First-principles data

DFT-PBE gives delafossite CuAlO2 (R-3m, no. 166) a calculated smallest direct gap of 2.589 eV.
HSE06@PBE predicts that spinel CdGa2O4 (Fd-3m, no. 227) has a calculated smallest direct gap of 3.079 eV. When it is measured, the band gap is 3.5 eV (powder, diffuse reflectance).
DFT-HSE06 predicts that CdZnO2 (P3m1) has a calculated smallest direct gap of 1.466 eV.
HSE06@PBE predicts that AgNO3 (R-3c, no. 167) (at the lattice parameters of NaNO3) has a calculated smallest direct gap of 3.309 eV.
DFT-r2SCAN gives antifluorite Mg2Sn (Fm-3m) (on the lattice of Mg2Pb) (remark: doubtful: the gap is so narrow that the bands may be crossed or inverted) a calculated smallest direct gap of 1.844 eV. As measured, unstrained Mg2Sn (Fm-3m) has a smallest direct gap of 1.2 eV.
B3LYP predicts that alpha-GeTe (R3m) (+1% biaxial strain in the (0001) plane) has a calculated smallest direct gap of 1.582 eV.
SCAN gives InAl2P3 (Imm2, no. 44) (at the lattice parameters of GaAl2P3) a calculated smallest direct gap of 1.841 eV.
WC gives MgZnO2 (P3m1) a calculated smallest direct gap of 1.636 eV. As measured, MgZnO2 (alloy, P63mc) has a band gap of 4.5 eV (film).
HSE06@PBE predicts that 2H-SiC (P63mc, no. 186) (-3% uniaxial strain parallel to [1-100]) has a calculated smallest direct gap of 5.044 eV. In the lab, unstrained SiC (cubic, F-43m) shows a smallest direct gap of 6.0 eV (300 K).
DFT (LDA) gives rock-salt SrS (Fm-3m, no. 225) ((111) biaxial strain, ε∥ = +4.5%, ε⊥ = 0) a calculated smallest direct gap of 2.720 eV. When unstrained SrS (NaCl structure, Fm-3m) is measured, the smallest direct gap is 4.83 eV (2 K, at X).
GFN1-xTB (tight binding) gives ordered Sn0.25Si0.75C (P3m1, no. 156) (-1.5% isotropic strain within the (0001) plane) a calculated smallest direct gap of 2.406 eV.
HSE06@PBE gives CaPbZr2O6 (P4/mmm) a calculated smallest direct gap of 4.248 eV.
PBE0@PBE gives wurtzite ZnS (P63mc) a calculated smallest direct gap of 3.958 eV. Experimentally, it has a band gap of 3.91 eV (2H, 2 K, gap at Gamma).
DFT-PBEsol predicts that the AlB2N3 (100) surface (I-4m2, no. 119) (film thickness 6.8 Å) has a calculated smallest direct gap of 1.368 eV.
PBE0@PBE gives inverse perovskite LiBaF3 (at p = 4 GPa) a calculated smallest direct gap of 9.745 eV. Experiment gives LiBaF3 (Pm-3m) at ambient pressure a band gap of 9.8 eV.
HSE06@PBE predicts that the ordered AlP0.2As0.8 (010) surface (Cm, no. 8) (film thickness 8.0 Å) has a calculated smallest direct gap of 2.097 eV.
DFT (LDA) predicts that antifluorite Na2S (Fm-3m) has a calculated smallest direct gap of 2.555 eV.
DFT-r2SCAN predicts that In2Ga3AlAs6 (P3m1, no. 156) has a calculated smallest direct gap of 0.455 eV.
PBE+D3(BJ) predicts that PbZnI4 (P3m1) (+1.2% biaxial strain in the (0001) plane) has a calculated smallest direct gap of 1.893 eV.
GW (G₀W₀@PBEsol) gives KLaTe2 (R-3m, no. 166) a calculated smallest direct gap of 3.150 eV.
GW (G₀W₀@PBE) predicts that AlBN2 (R3m, no. 160) ((11-20) biaxial strain, ε∥ = -3%, ε⊥ = 0) has a calculated smallest direct gap of 5.548 eV.
DFT-HSE06 gives ordered SrHf0.5Zr0.5O3 (I4/m, no. 87) a calculated smallest direct gap of 5.419 eV.
HSE06@PBE predicts that rhombohedral perovskite KNbO3 ((0001) biaxial strain, ε∥ = -2.25%, ε⊥ = 0) has a calculated smallest direct gap of 4.500 eV.
DFT-PBEsol gives ceria (CeO2) (Fm-3m) (-1% biaxial strain in the (001) plane) a calculated smallest direct gap of 2.084 eV. In the lab, unstrained CeO2 (fluorite, Fm-3m) shows a smallest direct gap of 3.37 eV (powder, diffuse reflectance).